crystal  space group  system  functional  remark  atomic volume [Å^3/atom]  observed
CrMo  Fd-3m  -  r²SCAN  -  13.6  -
Au2GaLuS4  I-4  -  HSE06  -  23.3  -
GeSe6SiZn2  R3  -  r²SCAN+D3(BJ)  -  21.8  -
C4HfSi2W  P3m1  -  r²SCAN+SOC  -  12.3  -
BiNb5  Cmmm  -  r²SCAN  -  19.0  -
Al2C2Tb  P-3m1  -  r²SCAN  -  12.9  -
Cd3MgSeTe3  R3m  -  SevenNet-0 (machine-learned potential)  -  34.0  -
O2ScSeY  P2_1/m  -  r²SCAN  -  17.2  -
Ge3PtSc3  C2/m  -  r²SCAN  -  18.5  -
CuFePb  P4/nmm  -  PBEsol  -  16.2  -
InNi4Sc  F-43m  -  r²SCAN  -  13.3  -
GeSbTe  P-3m1  -  r²SCAN+rVV10  -  29.8  -
Al4CuNiRh2  Amm2  P = 5 GPa  r²SCAN  -  12.5  -
In4Sn3O12  P1  -  r²SCAN  -  12.2  -
AgMgSb  I-4c2  -  r²SCAN+rVV10  -  22.1  volume = 22.27 Å³/atom (diffraction)
kesterite-type Cu2GeS4Zn  -  -  HSE06  -  18.9  -
Au5BiSi2Sr  P4/mmm  -  r²SCAN  -  23.8  -
CHf4N3  Pmmm  -  r²SCAN+SOC  -  11.8  -
Ag2NiO4Sn  P2/m  -  r²SCAN+U  -  13.2  -
Sr2Ag6Sn  P-3m1  -  r²SCAN  -  23.1  -
SbTi6Zn  P-6m2  -  r²SCAN  -  16.9  -
Cl6CrCsV  P312  -  HSE06  -  30.4  -
B2LuO6Sc  R-3  -  r²SCAN  -  10.6  -
F6Na3V  P2_1/c  -  r²SCAN+U  -  12.3  volume = 12.56 Å³/atom (diffraction)
MnSnSr  P4/nmm  -  HSE06  not the ground state  29.2  volume = 28.01 Å³/atom (diffraction)
LaAcPd2P2  P-3m1  -  r²SCAN  -  22.0  -
C10H8AgN3O2  P2/c  -  r²SCAN+rVV10  -  9.8  volume = 10.35 Å³/atom (220 K, diffraction)
Sb2Ta3Ti3  R32  -  r²SCAN  -  17.9  -
Ge2SSc3  Immm  -  r²SCAN  -  19.9  -
BaO6PbTi2  P4mm  -  HSE06  -  12.9  -
Zn3Pb4S3Se4  R3m  -  PBEsol  -  23.2  -
AlCo8  I4/mmm  ferromagnetic (001) planes stacked antiferromagnetically  PBEsol  -  10.2  -